| formula | space group | system | experiment | theory | remark | result |
|---|---|---|---|---|---|---|
| Y3IrPt2In3 | P-62m | - | - | r2SCAN | metallic, and in good metals electrons carry most of the heat | bulk/shear modulus ratio 3.44; speed of sound (longitudinal) 3.90 km s⁻¹; speed of sound (transverse waves) 1.79 km s⁻¹; average elastic wave velocity vm 2.01 km s⁻¹; θ_Debye 215 K; κL,min 0.54 W/m-K |
| PuS2 | No. 129 | - | - | r2SCAN | - | ħω_p (intraband, unscreened) 3.80 eV; lowest of the three principal unscreened plasma energies 0.11 eV; lowest plasmon energy 18.09 eV; Q_LSP (−ε′/ε″) at 633 nm 0.25; solar-weighted absorptance of an optically thick sample 56 % |
| Mg4MnNb3N8 | No. 166 | - | - | r2SCAN + spin-orbit coupling | - | local orbital moment on Nb for spin quantisation along the c axis -0.002 μB; m_orb(Nb) for M ∥ a -0.002 μB |
| Ta2Ni3Pt4 | No. 12 | - | - | r2SCAN | - | position of the reflectivity dip 660 nm; minimum reflectance of the dip 54 % |
| Ca2MoSeO8 | No. 82 | - | - | PBEsol | - | atomic volume 12 Å3/atom |
| CuTiSn2S5 | No. 36 | - | - | r2SCAN+rVV10 | - | Cu 3d electron count per atom (filled states) 9.6; EF-referenced center of mass of the occupied Cu 3d partial DOS -2.48 eV; Ti 3d electron count per atom (filled states) 2.7; EF-referenced center of mass of the occupied Ti 3d partial DOS -2.99 eV; Sn 5s electron count per atom (filled states) 1.7; EF-referenced center of mass of the occupied Sn 5s partial DOS -5.83 eV |
| ordered SnSSe0.25Te0.75 | No. 156 | (0001) plane strained biaxially by -1% | - | r2SCAN+D3(BJ) | - | atomic volume 27 Å3/atom |
| K3Ca2UO6 | No. 12 | 600 K | - | r2SCAN+U | - | third-order anharmonic force in classically sampled thermal configurations as a percent of the harmonic force 24; four-phonon share of heat-carrying phonon scattering in per cent 11; percentage of κ_lat carried by phonon coherences 16 |
| monoclinic CoGe | - | - | CoGe (P213): band gap 0 eV (metallic, no gap) | HSE06 | - | calculated band-gap energy 0.0 eV |
| CaCo5O10 | C2/c | temperature: 300 | - | Boltzmann equation in the hybrid HSE06 | without scattering by spins, k-mesh untested | orientationally averaged κph at room temperature from the BTE with HSE06 force constants 27.08 W/m-K; smallest principal value of the HSE06 BTE lattice thermal conductivity tensor at room temperature 2.26 W/m-K; HSE06 Boltzmann-transport lattice thermal conductivity anisotropy (highest/lowest direction) at room temperature 19.58 |
| Hf2Zr6ON | No. 225 | [110] axis strained uniaxially by +0.5% | - | PBEsol | - | near-Fermi-level density of states (DOS, window half-width ≈ 0.2 eV) 0.768 states/eV per atom; strain-induced change in total energy 0.257 meV/atom; σ (uniaxial, tension positive) 0.996 GPa |
| LaYbNiN | Cmcm | - | - | r2SCAN | - | calculated band-gap energy 0.0 eV |